First-principles data

Calculations on Ta on W's site in WOF4 (I4) with r2SCAN+rVV10 with HSE06 band edges (remark: further charges may be stable) yield a unpaired electrons (charge 0) of 1 and a unpaired electrons (charge -1) of 0.00.
Calculations on the (110) surface of Gd5Ru2 (C2/c) (ending in Gd over Ru) with DFT-r2SCAN yield an outer atoms move out from slab middle (Gd) of -0.35 Å.
With r2SCAN with HSE06 band edges, we obtain for Nb on Mo's site in Mg2Mo3O8 (P63mc) a unpaired electrons (charge +1) of 0.00, a unpaired electrons (charge 0) of 1 and a unpaired electrons (charge -1) of 0.00.
With r2SCAN+rVV10, we obtain for C14H28Eu2N4O24 (P-1) a mean Bader basin volume (N) of 13.1 Å³, a mean Bader basin volume (H) of 2.4 Å³, a mean Bader basin volume (Eu) of 14.3 Å³, a mean Bader basin volume (C) of 7.3 Å³ and a mean Bader basin volume (O) of 17.3 Å³.
Calculations on Cu3AsSe2S2 (Fmm2) (at 300 K) with DFT-r2SCAN yield a lattice thermal conductivity within one 100 nm grain (a) of 2.2 W/(m K), a lattice thermal conductivity within one 100 nm grain (b) of 2.2 W/(m K) and a lattice thermal conductivity within one 100 nm grain (c) of 1.6 W/(m K).
Calculations on AuInCrTe3 (Cmcm) with DFT-HSE06 yield a computed band gap of 0.00 eV.
Calculations on Y4CoB14 (P4/mnc) with DFT-r2SCAN yield a volume of 10.3 Å³ per atom.
Calculations on Mn2NbGa (P4/mmm) with DFT-r2SCAN yield a permittivity at 633 nm (ε1) of 6.2 and a permittivity at 633 nm (ε2) of 20.
With r2SCAN+U fit to orders, Monte Carlo, we obtain for NiMnF6 (R-3) (transition: Curie) a Curie temperature by the fit to orders of 45 K. In experiments on NiMnF6 (R-3), the Curie temperature is 39 K (ordered VF3 type).
With DFT-r2SCAN, we obtain for corundum-type Ti2O3 a volume of 10.3 Å³ per atom. When it is measured, the volume is 10.53 Å³/atom (diffraction).
With DFT-r2SCAN, we obtain for NbWMo2 (Immm) a resistivity times mean free path along worst axis of 11.0 ×10⁻¹⁶ Ω m².
With DFT-r2SCAN, we obtain for La3Rh4In7 (C2/m) a nearest neighbours (Rh–In) of 2.67 Å and a nearest neighbours (La–Rh) of 3.02 Å.
With DFT-HSE06, we obtain for the (11-20) surface plane of Ru3Ir (P-6m2) (5.4-Å-thick slab) a work function of 4.63 eV.
With r2SCAN with HSE06 band edges, we obtain for interstitial H in Ca3SiO (Pnma) (in the growth that favours it most) (remark: further charges may be stable) a formation energy with Fermi level in mid gap of 1.02 eV.
With DFT-r2SCAN, we obtain for MgNiGa2 (Cmcm) a plasma frequency of 5.86 eV, a rms Fermi velocity of 7.83 ×10⁵ m/s, a resistivity times mean free path of 11.8 ×10⁻¹⁶ Ω m², a lowest plasma frequency of 4.50 eV, a highest plasma frequency of 6.54 eV and a resistivity times mean free path along best axis of 9.77 ×10⁻¹⁶ Ω m².
With DFT-r2SCAN, we obtain for Sr2AuRhO6 (C2/m) an electron density of states mass of 4.4 m_e, an effective density of conduction states at 300 K of 2.3e+20 per cm³, a distance to the next conduction band of its spin of 0.07 eV, a hole mass of 3.2 m_e, a hole density of states mass of 3.4 m_e and an effective density of valence states at 300 K of 1.6e+20 per cm³.
Calculations on C8H6AgN3 (P21/c) with r2SCAN+rVV10 yield a field gradient Vzz (Ag) of -22.1 ×10²¹ V/m² and a field gradient's asymmetry (Ag) of 0.96.
Calculations on phosphorus replacing oxygen in anticotunnite Li2O (x_P = 25%) with DFT-PBEsol (remark: doubtful) yield a net spin moment of the cell of 0.088 μB and a largest spin moment on one atom of 0.055 μB.
With r2SCAN+rVV10 with HSE06 band edges, we obtain for selenium replacing sulfur in BaS3 (P-421m) (2c site (0, 0.5, 0.21), most favorable growth conditions for this defect) (remark: further charges may be stable) a formation energy with Fermi level in mid gap of 0.10 eV.
With r2SCAN+rVV10 with HSE06 band edges, we obtain for P63/mmc Hf(0001) on P-3m1 HfS2(0001) (remark: this method failed a lab check: a barrier's change between two metals on one substrate) an electron barrier of 0.217 eV and a hole barrier of 1.63 eV.
Calculations on Ca2Cu(PO4)2 (P-1) with DFT-r2SCAN yield an elastic constant (C44) of 29.0 GPa, an elastic constant (C55) of 29.5 GPa, an elastic constant (C66) of 35.4 GPa, an elastic constant (C14) of -19.2 GPa, an elastic constant (C15) of 19.7 GPa and an elastic constant (C16) of -15.0 GPa.
Calculations on inverse spinel NiFe2O4 (Imma) with B3LYP yield a computed least direct gap of 3.05 eV.
Calculations on Zn2Al3InO8 (R-3m) with r2SCAN+D3(BJ)-ATM yield a static permittivity of 9.6.
Calculations on ordered TlIn1.5Ga0.5I3 (C2/m) with r2SCAN+rVV10 yield a field gradient Vzz (Tl) of 1.57 ×10²¹ V/m², a field gradient's asymmetry (Tl) of 0.48, a field gradient Vzz (Ga) of -1.15 ×10²¹ V/m², a field gradient's asymmetry (Ga) of 0.23, a quadrupole coupling size (Ga) of 4.76 MHz and a highest NQR line (Ga) of 2.40 MHz.